Calculated properties

r²SCAN gives orthorhombic nickel monosilicide [Pmmn, No. 59] a plasma energy (a) of 5.0 eV, a plasma energy (b) of 4.8 eV and a plasma energy (c) of 5.5 eV. Measurements on NiSi (Pnma) find a plasma energy of 3.8 eV (Drude fit to optical constants).
r²SCAN predicts that Cs2SrSi4 [P213] has a magnetic moment of 0.00 μB per atom.
r²SCAN gives Sc2RuIr3Si4 [P-4m2] an elastic constant (C11) of 263 GPa, an elastic constant (C12) of 159 GPa, an elastic constant (C13) of 162 GPa, an elastic constant (C33) of 270 GPa, an elastic constant (C44) of 27.6 GPa and an elastic constant (C66) of 59.5 GPa.
r²SCAN gives tetragonal magnesium indium sulfide [P4₁22, No. 91] a distance to the next valence band of 0.00 eV.
r2SCAN+rVV10 gives triclinic C₅H₅O₃N [P-1, No. 2] an energy above hull of 316 meV/atom, a cohesive energy of 4.91 eV/atom and a density of 1.67 g/cm³.
GGA-PBEsol predicts that orthorhombic MgGa₂SnN₄ [Pmm2, No. 25] has a lowest optical phonon at the zone centre (negative if imaginary) of 128.2 cm⁻¹.
r²SCAN gives Fe3Co2 [I4/mmm] a shear modulus of 107 GPa, a Young's modulus of 272 GPa, a Poisson ratio of 0.27, a density of 8.24 g/cm³, a hydrostatic bulk modulus of 196 GPa and a universal anisotropy index of 0.53.
r²SCAN gives the (110) facet of orthorhombic magnesium silicon nitride [Pna2₁, No. 33] (remark: may be polar) a surface energy of 2.43 J/m².
r2SCAN+U gives cubic CaCu₃Ni₄O₁₂ [Im-3, No. 204] a shear modulus of 95.2 GPa, a Young's modulus of 245 GPa, a Poisson ratio of 0.29, a density of 5.94 g/cm³, a hydrostatic bulk modulus of 192 GPa and a universal anisotropy index of 0.00.
r²SCAN predicts that cubic La₃AcH₈ [Pm-3m, No. 221] has a mean Bader charge (La) of 1.57 e, a mean Bader charge (Ac) of 1.68 e and a mean Bader charge (H) of -0.80 e.
r²SCAN gives ScZrIr2 [P4/mmm] a bulk modulus of 183 GPa.
r2SCAN+rVV10 gives niobium(110) deposited on molybdenum mononitride (10−10) (remark: this method failed its lab check) a work of separation of 4.18 J/m², a work of adhesion (at most twice the metal's surface energy) of 4.18 J/m² and a contact angle of 47 degrees.
r²SCAN gives Sc4Ir2Cu3 [P-3m1] a states at Fermi level with spin-orbit coupling of 0.51 per eV per atom and a cohesive energy with spin-orbit coupling of 5.07 eV/atom.
GGA-PBEsol gives a (110) film of Pd4AuCu (about 12 Å thick, with Cd for the outermost Au) a mean distance to the nearest neighbour of 2.653 Å, a height between the outermost atoms of 10.16 Å and a distance from a replaced site to the nearest atom of the rest of the film of 2.840 Å.
mTASK gives rhombohedral NaLi₂Rh₃S₆ [R-3, No. 148] (uniaxially strained by +1.6% along [0001]) a hole mass (harmonic mean over directions) of 1.248 m_e.
HSE gives tetragonal SrMnSi [P4/nmm, No. 129] a theoretical band gap of 0.16 eV.
r²SCAN gives orthorhombic Hf₂NiIr₅ [Pbam, No. 55] a nearest neighbours (Hf–Ir) of 2.73 Å, a nearest neighbours (Ni–Ir) of 2.74 Å and a nearest neighbours (Ir–Ir) of 2.76 Å.
r2SCAN+rVV10 gives silicon triboride (010) [Imma] on top of copper gallium diselenide (101) [I-42d] a work of separation of 1.74 J/m², a shortest distance across of 2.07 Å and an interface dipole of 0.712 eV.
r²SCAN predicts that elpasolite Cs₂KCuF₆ (at 300 kelvin) has a lattice thermal conductivity of 1.4 W/(m K), an isotopically pure lattice thermal conductivity of 1.4 W/(m K), a lattice thermal conductivity in 100 nm grains of 1.2 W/(m K), a lattice thermal diffusivity of 0.69 mm²/s, an isochoric heat capacity of 2.07 MJ/(m³ K) and a heat capacity weighted anharmonic linewidth percent of frequency of 5.0.
PBE0 gives TiTeHI [R3m] (on the lattice of TiSeHI) a theoretical band gap of 2.03 eV.
r2SCAN+rVV10 gives BaSiS3 [C2/c] (at 600 K) a frequency below which heat is carried in 100 nm grains (50%) of 31 cm-1 and a frequency below which heat is carried in 100 nm grains (90%) of 68 cm-1.
r2SCAN+D3(BJ)-ATM predicts that Mg2ZnN2 [C2/m] has an electron effective mass of 0.22 electron masses.
r²SCAN gives tetragonal LaRuSbO [P4/nmm, No. 129] a states at Fermi level with spin-orbit coupling of 0.29 per eV per atom.
r2SCAN+U gives monoclinic CaGa₂MoO₆ [C2/c, No. 15] a magnetic moment of 0.00 μB per atom.
r2SCAN+rVV10 gives monoclinic KNdSiS₄ [P2₁, No. 4] (remark: 4f levels left out) an energy above hull of 0.0 meV/atom and a density of 3.23 g/cm³. In experiments on KNdSiS4 (monoclinic), the density is 3.211 g/cm³ (single crystal, X-ray density).
GGA-PBEsol predicts that IrGe4 [P3121] (-4.5% biaxial strain in the (0001) plane) has a density of states within about 0.4 eV of the Fermi level of 0.257 states/eV per atom, an energy relative to the unstrained cell of 55.61 meV/atom and a mean in-plane stress, positive in tension of -11.98 GPa.
r²SCAN predicts that tetragonal LiBiW₂O₈ [I-4, No. 82] has a lowest optical phonon at the zone centre (negative if imaginary) of -104.8 cm⁻¹, a mean electronic relative permittivity of 4.591, a long-wavelength refractive index (mean over directions) of 2.143 and a birefringence (extraordinary less ordinary index) of -0.063.
HSE gives monoclinic Ba₂CeMg₂Bi₄ [C2/m, No. 12] a theoretical band gap of 0.00 eV.
r²SCAN predicts that PbPdP2O7 [Pnma] has a mean Bader charge (Pb) of 1.62 e, a mean Bader charge (Pd) of 0.95 e, a mean Bader charge (P) of 3.86 e and a mean Bader charge (O) of -1.47 e.
GGA-PBEsol predicts that orthorhombic Ta₃VAsP₃ [Pmm2, No. 25] has a shear modulus of 118 GPa and a Young's modulus of 297 GPa.
r²SCAN gives rhombohedral NaTbS₂ [R-3m, No. 166] (at 600 kelvin) a median free path (heat carriers) of 9.1 nm, a median speed (heat carriers) of 2.4 km/s and a median lifetime (heat carriers) of 3.8 ps.
HSE predicts that antimony incorporated on the tellurium sublattice (5-fold site) in monoclinic CsRbTe₃ [Cc, No. 9] (on 1 of 18 sublattice sites) has a theoretical widest gap near the Fermi level of 0.751 eV, a theoretical gap between filled and empty levels of 0.751 eV, a net spin moment of the cell of 1 μB and a largest spin moment on one atom of 0.357 μB.